When Zr5NbMn6 (Immm) is calculated with r2SCAN meta-GGA, the volume is 18.5 Å³ per atom.

When K3Na6As2P (Immm) is calculated with HSE03, the volume is 24.5 Å³ per atom.

We ran r2SCAN meta-GGA on CuSc2InS4 (R3m) and found that its volume is 20.5 Å³ per atom.

When FeCoPd5 (R3m) is calculated with PET-OMat-S (machine-learned potential), the volume is 14.4 Å³ per atom.

We ran r2SCAN meta-GGA on Mg2Ni2H5 (P4/mmm) and found that its volume is 7.8 Å³ per atom.

When SrMnIn3 (Pm-3m) is calculated with PBE0-1/3, the volume is 28.7 Å³ per atom.

When Fe2CoPt3 (Cmmm) is calculated with DFT (PBEsol), the volume is 13.3 Å³ per atom.

When Mg2ZnO3 (Immm) is calculated with SevenNet-l3i5 (machine-learned potential), the volume is 9.8 Å³ per atom.

When Nb2RuCu (P4/mmm) is calculated with r2SCAN meta-GGA, the volume is 15.2 Å³ per atom.

When Ni2PdIn (P4/mmm) is calculated with HSE12s (remark: doubtful), the volume is 15.2 Å³ per atom.

We ran r2SCAN meta-GGA on Ti4MoIn3 (P4/mmm) and found that its volume is 18.3 Å³ per atom.

When Gd3AsSe2 (Immm) is calculated with r2SCAN meta-GGA, the volume is 25.0 Å³ per atom.

We ran DFT (PBEsol) on LiZnIn (C2/m) and found that its volume is 18.2 Å³ per atom.

We ran r²SCAN+rVV10 on CsErCuSe3 (Cmcm) and found that its volume is 28.1 Å³ per atom.

When Ba4Pt (Pm-3m) ((001) biaxial strain, ε = -0.75%) is calculated with r2SCAN meta-GGA, the volume is 51.3 Å³ per atom.

When Ni4ZnGaN2 (P-6m2) is calculated with HSE06 hybrid DFT, the volume is 10.5 Å³ per atom.

We ran r2SCAN meta-GGA on Na3Y3HfS8 (R-3m) and found that its volume is 23.6 Å³ per atom.

When K2HgZn2Br6 (P-1) is calculated with r²SCAN+rVV10, the volume is 32.5 Å³ per atom.

We ran r2SCAN meta-GGA on Pd2PtGa (P4/mmm) and found that its volume is 14.7 Å³ per atom.

When Ra2CaPuO6 (C2/m) is calculated with r²SCAN+U, the volume is 16.7 Å³ per atom.

When Ru4IrPtNi2Al8 (Fmm2) is calculated with r2SCAN meta-GGA, the volume is 13.0 Å³ per atom.

When Zr3TiB2 (Cm) is calculated with mBEEF, the volume is 15.8 Å³ per atom.

When CuPd3F9 (Cc) is calculated with r2SCAN meta-GGA, the volume is 14.7 Å³ per atom.

When Li2SnN2 (P-3m1) is calculated with r2SCAN meta-GGA, the volume is 10.0 Å³ per atom.

When BiAs3S6 (P21/m) is calculated with HSE06+D3, the volume is 22.5 Å³ per atom.

When Mn2Zr3O8 (P4332) is calculated with r²SCAN+U, the volume is 13.6 Å³ per atom.

When Ge5S6 (C2/m) is calculated with DFT (PBEsol), the volume is 19.2 Å³ per atom.

We ran r²SCAN+D4 on Bi4Se3SCl4 (Pm) and found that its volume is 27.8 Å³ per atom.

We ran r2SCAN meta-GGA on uranium rhodium germanium (Pnma) and found that its volume is 19.0 Å³ per atom.

When V4CrPt5 (P4/mmm) is calculated with r2SCAN meta-GGA, the volume is 14.2 Å³ per atom.

When RbKRuO4 (P21/m) is calculated with r2SCAN meta-GGA, the volume is 20.5 Å³ per atom.

When β-gallium(III) selenide is calculated with HSE06 hybrid DFT, the volume is 25.4 Å³ per atom. In the lab, it shows a volume of 24.56 Å³/atom (diffraction).